At the r²SCAN+rVV10 level, Pm-3m ScPd3(100) on P63/mmc MnTe(10-12) shows a shortest nearest-neighbour distance across the interface of 2.56 angstrom and an interfacial dipole shift of 0.63 eV.
According to r²SCAN+rVV10, a film of Cu2ZnGeS4(001) on Ba4Sb2O(001) has a work per unit area to separate the interface into two free surfaces of 1.16 J m⁻², a shortest nearest-neighbour distance across the interface of 2.48 angstrom and an interfacial dipole shift of 0.402 eV.
At the r²SCAN level, cobalt titanium selenide (CoTi3Se6) (space group No. 148) shows a density ρ of 5.65 g/cm3, an energy relative to competing phases of 6 meV/atom, an energy of cohesion of 4.55 eV atom⁻¹ and a total DOS at the Fermi energy of 0.43 per eV per atom.
According to rVV10, C2HgN2S2 (space group C2/m) (remark: without LO-TO splitting) has an ω_max(Γ) of 2064 cm⁻¹. Experiment gives C2HgN2S2 (C2/m) a highest zone-centre phonon of 2112 cm⁻¹ (Raman spectroscopy).
According to r²SCAN, LuTaO4 (space group Cmc21) has a lowest ω_opt(Γ) (< 0 if imaginary) of 67.61 cm⁻¹, an average electronic part of the relative permittivity of 4.415 and a directionally averaged long-wavelength refractive index of 2.101. Experimentally, LuTaO4 (M'-type fergusonite, P2/a, P2/c) has an electronic permittivity of 4.18 (ceramic, 300 K, infrared reflectivity fit).
At the r²SCAN level, VGe2 (space group Fddd) shows a fractional change in magnetic moment per fractional change in volume of 5.67 and a bulk modulus of 129 GPa.
According to r²SCAN, A15 Mo has a density ρ of 9.992 g/cm3, a mean nearest-neighbour distance of 2.591 angstrom, a lattice constant a of 5.034 angstrom and a Mo-site bond distance averaged over the first neighbor shell of 2.900 angstrom. When Mo (bcc, Im-3m) is measured, the density is 10.2 g/cm³ (298 K).
At the GGA-PBEsol level, Sc4Sb3Se (space group No. 25) shows a lowest ω_opt(Γ) (< 0 if imaginary) of 74.19 cm⁻¹.